Computed values

- ZrWC2 (P-6m2): DFT (PBEsol) lowest Γ-point phonon frequency excluding acoustic modes (imaginary reported as negative) 166.4 1/cm, ρab (phonon-limited, 300 K) 30.62 uOhm cm, phonon-induced electrical resistivity in the c direction at 300 K 15.85 uOhm cm, λe-ph 0.293, electron mean free path at 300 K 13.20 nm
- cubic BAs (F-43m), [111] axis strained uniaxially by +3.6%: PET-MAD-S 1.6 (machine-learned potential) lowest Γ-point phonon frequency excluding acoustic modes (imaginary reported as negative) 632.3 1/cm, orientation-averaged phonon thermal conductivity at 300 K 1024 W m-1 K-1, in-plane (⊥ c) lattice thermal conductivity at 300 K 1044 W m-1 K-1, κL,c(300 K) 983.3 W m-1 K-1, isotropic average of the lattice thermal conductivity tensor at 300 K in the absence of isotopic disorder 1166 W m-1 K-1 [experimental value: unstrained BAs (F-43m): thermal conductivity = 1160 W/(m K) (295 K, time-domain thermoreflectance), thermal conductivity = 2400 W/(m K) (295 K, nanosecond TDTR with no transducer); unstrained BAs (zincblende, F-43m): thermal conductivity = 1260 W/(m K) (single crystal, 298 K, isotopically pure 10B, highest of many spots, time-domain thermoreflectance)]
- trigonal Ti2NbCN2 (P3m1): PET-OMAD-S (machine-learned potential) lowest Γ-point phonon frequency excluding acoustic modes (imaginary reported as negative) 154.2 1/cm
- tetragonal MgHg2Te3 (magnesium mercury telluride) (I-4m2): DFT (PBE) lowest Γ-point phonon frequency excluding acoustic modes (imaginary reported as negative) 21.57 1/cm